First-principles data

CaUO2(SeO3)2 (space group P-1) was studied in r²SCAN, where its elastic modulus c24 equals 6.7 GPa, its elastic modulus c25 equals 2.7 GPa, its elastic modulus c26 equals -15.8 GPa, its elastic modulus c34 equals 1.5 GPa, its elastic modulus c35 equals 18.7 GPa and its elastic modulus c36 equals 6.9 GPa. Within r²SCAN, K6Au2IBr3 (space group C2) is found to have a mean K-site bond distance (CN = 6) of 3.360 angstrom. Within r2SCAN shifted to the HSE06 gap, thallium zinc technetium fluoride (Tl2Zn3TcF12) (space group R-3m) is found to have a direct absorption onset at α = 1 μm⁻¹ of 5.43 eV, a theoretical absorption onset energy minus bandgap of 1.04 eV, a direct absorption onset at α = 10 μm⁻¹ of 6.30 eV, an α_dir(589 nm) of 0.00 per μm and a η_max of an ideal 0.5 μm thick solar cell (direct transitions only) of 0.0 %. CaY2Au (space group Cmcm) was studied in r²SCAN, where its average volume per atom equals 30.1 Å³ per atom. copper nickel cobalt sulfide (CuNi2Co3S8) (space group R3m) was studied in r²SCAN, where its elastic modulus c11 equals 178 GPa, its elastic modulus c12 equals 77.0 GPa, its elastic modulus c13 equals 77.7 GPa, its elastic modulus c33 equals 176 GPa, its elastic modulus c44 equals 50.0 GPa and its elastic modulus c14 equals -0.4 GPa. chromium hafnium nitride (CrHfN) (space group P4/nmm) was studied in r²SCAN, where its spectral reflectance R(λ) at 450 nm equals 47 %, its spectral reflectance R(λ) at 550 nm equals 49 %, its spectral reflectance R(λ) at 633 nm equals 48 % and its spectral reflectance R(λ) at 650 nm equals 47 %. Within r2SCAN with spin–orbit coupling, holes in half-Heusler ScAuSn (space group F-43m) (remark: The undoped crystal's own electrons and holes change the coefficient by 10 μV/K or more up to 10¹⁹ per cm³ at 300 K, up to 10²⁰ at 600 K and up to 10²⁰ at 900 K, and the second set's often at heavier doping and lower temperature too. Those values, of which some even have their sign reversed, hang on the gap, and on giving electrons and holes the same relaxation time. r2SCAN usually makes a gap too narrow. HSE06 gives these bands a gap of 0.17 eV) is found to have a Seebeck coefficient at 300 K and a carrier concentration of 1e+18 cm⁻³ of 4 uV/K, a Seebeck coefficient at 300 K and a carrier concentration of 1e+19 cm⁻³ of 158 uV/K, a Seebeck coefficient at 300 K and a carrier concentration of 1e+20 cm⁻³ of 118 uV/K and a Seebeck coefficient at 300 K and a carrier concentration of 1e+21 cm⁻³ of 31 uV/K. MgAg12Al6 (space group R-3) was studied in r²SCAN, where its free-carrier plasma frequency equals 5.49 eV, its r.m.s. Fermi speed equals 8.94 ×10⁵ m/s, its ρ_0 × λ equals 15.3 ×10⁻¹⁶ Ω m², its minimum plasma energy ħω_p equals 5.24 eV, its largest intraband plasma frequency equals 5.96 eV and its product of resistivity and electron mean free path along the most favourable axis equals 13.0 ×10⁻¹⁶ Ω m². Ag2GaSbSe4 (space group I-4) was studied in r²SCAN, where its NLO coefficient d_powder equals 48.6 pm/V, its maximum SHG coefficient d for parallel pump and harmonic polarizations equals 66.3 pm/V and its Miller's ratio equals 0.085 pm/V. La3BiAsO(10-1) (space group P21/m) (top layer Bi, then 2 La) was studied in r2SCAN+rVV10, where its vacuum work function equals 3.84 eV. cesium sodium manganese oxide (Cs2NaMnO4) (space group P21/m) was studied in r2SCAN+U, where its minimum Mn–O interatomic distance equals 1.69 angstrom, its minimum Na–O interatomic distance equals 2.32 angstrom and its minimum Cs–O interatomic distance equals 3.04 angstrom. Within r2SCAN+rVV10, calcium lanthanum selenide (CaLa5Se8) (space group I-4) is found to have a D(E_F) of 0.56 per eV per atom. Mobile electrons in yttrium scandium oxide (Y7ScO12) (space group C2/c) was studied in HSE06 with spin–orbit coupling, where its maximum S²σ/τ at 300 K equals 3.1 ×10¹⁰ W/(m K² s), its maximum S²σ/τ at 600 K equals 8.1 ×10¹⁰ W/(m K² s) and its maximum S²σ/τ at 900 K equals 13 ×10¹⁰ W/(m K² s). Within PBEsol+DMFT at 600 K with a fixed double counting, paramagnetic, FeGeSi (space group P4/nmm) (double counting: fixed, bands: pbesol, kelvin: 600) is found to have a paramagnetic DMFT band gap of 0.0 eV, a ratio of the DMFT effective mass to the band mass of 1.55, an electronic specific heat coefficient γ per formula unit from dynamical mean-field theory of 3.6 mJ/(mol K²), a maximum persistent local magnetic moment along one axis in the paramagnetic state (DMFT) of 0.32 μ_B and a largest equal-time local moment ⟨m_z²⟩^(1/2) from dynamical mean-field theory (DMFT) of 1.66 μ_B. Within r2SCAN with spin–orbit coupling, mobile electrons in 6H-cadmium iodide (space group P-3m1) is found to have a maximum S²σ/τ at 300 K of 8.9 ×10¹⁰ W/(m K² s), a maximum S²σ/τ at 600 K of 23 ×10¹⁰ W/(m K² s) and a maximum S²σ/τ at 900 K of 40 ×10¹⁰ W/(m K² s). the Rh-Cu compound RhCu (space group R-3m) was studied in r²SCAN, where its average volume per atom equals 12.8 Å³ per atom. Within r²SCAN, a neutral nitrogen interstitial defect (N(i)) in Rh-Cu compound Rh3Cu5 (space group R-3m) (simulation box of 32 atoms) is found to have a density of states within about 0.4 eV of the Fermi energy of 0.756 states/eV per atom. ScTe (space group P63/mmc) was studied in r²SCAN, where its heat of formation equals -1.32 eV per atom. Within PBE, CsGeI3 (space group R3m) is found to have an average volume per atom of 45.9 Å³ per atom. As measured, it has a volume of 42.79 Å³/atom (293 K, diffraction). Mn2O3F (space group Cmcm) was studied in r2SCAN+U, where its m*_DOS (electrons) equals 0.48 m0, its effective density of states at the conduction band edge at 300 K equals 8.3e+18 cm⁻³, its energy distance to the next-lowest conduction band with the same spin orientation equals 1.00 eV, its energy of the opposite-spin conduction band minimum above the CBM equals 1.88 eV, its hole effective mass m_h* equals 2.5 m0 and its m*_DOS,h equals 5.2 m0. Within r2SCAN+U, lithium uranium bromide (LiUBr5) (space group C2/c) is found to have a Li-site V_zz of -0.019 ×10²¹ V/m², an asymmetry parameter η of the Li EFG tensor of 0.39, a Li quadrupolar coupling constant C_Q (absolute value) of 0.019 MHz and a highest nuclear quadrupole resonance frequency of lithium of 0.010 MHz. Within r2SCAN+rVV10, TiSi2(021) (Cmcm) on a rhombohedral LaAlO3(11-20) substrate is found to have a shortest nearest-neighbour distance across the interface of 1.71 angstrom and an interfacial dipole of 1.56 eV. Within PBEsol, indium gallium aluminum sulfide (InGaAl2S6) (space group R3) is found to have a polycrystalline longitudinal elastic wave velocity v_l of 6.261 km/s, a polycrystalline shear wave velocity of 3.317 km/s and an elastic Debye temperature θ_D of 417.7 K. Within r²SCAN, the Ca-Ag-Al compound CaAg10Al2 (space group Fmmm) is found to have a ħω_p (intraband, unscreened) of 5.39 eV, a lowest unscreened intraband plasma energy over electric-field directions of 5.16 eV, a lowest plasmon energy ħω_pl of 7.49 eV, a negative of the ratio of the real to the imaginary part of the permittivity at 633 nm of 1.6, a solar-weighted absorptance of an optically thick sample of 21 % and a T_lum (film thickness 10 nm) of 33 %. ZrNbSiGe (space group Pmmm) (-1% equibiaxial strain in (100)) was studied in r²SCAN, where its average volume per atom equals 17.3 Å³ per atom. N on S's site in AgGaGeS4 (space group I-4) was studied in r2SCAN with HSE06 band edges, where its acceptor ionization energy (-/0) equals 1.08 eV and its (-/0) level's depth below the conduction band minimum equals 2.00 eV. Within r2SCAN+rVV10, amorphous HfO2-Ta2O5-La2O3 (molar ratio 57.1:25:17.9) (remark: a learned potential made the glass) is found to have a mean Born effective charge (BEC) on hafnium atoms of 5.01 e, a mean Born effective charge (BEC) on lanthanum atoms of 4.34 e, a mean Born effective charge (BEC) on oxygen atoms of -2.49 e and a mean Born effective charge (BEC) on tantalum atoms of 5.73 e. Within r²SCAN, the Ti-Cu-Sn compound TiCuSn (space group P63/mmc) is found to have an average Bader volume of Ti of 12.1 Å^3, an average Bader volume of Cu of 15.2 Å^3 and an average Bader volume of Sn of 22.6 Å^3. Within r2SCAN+U, rubidium uranium chloride (Rb3UCl7) (space group Cm) is found to have an on-site magnetic moment m_U of 1.88 μ_B. Within r2SCAN+rVV10, the Cs-K-Al-Bi compound Cs6K3AlBi4 (space group P63/mmc) is found to have an average volume per atom of 44.5 Å³ per atom. the Mn-Ni compound MnNi7 (space group Fm-3m) (-2.25% equibiaxial strain in (001), other strain components zero) was studied in MEAM (force field) (remark: without LO-TO splitting), where its highest phonon wavenumber at q = 0 (without LO–TO splitting) equals 361 1/cm. Li6CrF12 (space group R-3) was studied in r²SCAN, where its Li-site V_zz equals -0.122 ×10²¹ V/m², its asymmetry parameter η of the Li EFG tensor equals 0.41, its Li quadrupolar coupling constant C_Q (absolute value) equals 0.118 MHz, its highest nuclear quadrupole resonance frequency of lithium equals 0.061 MHz, its Cr-site V_zz equals -0.79 ×10²¹ V/m² and its asymmetry parameter η of the Cr EFG tensor equals 0.00.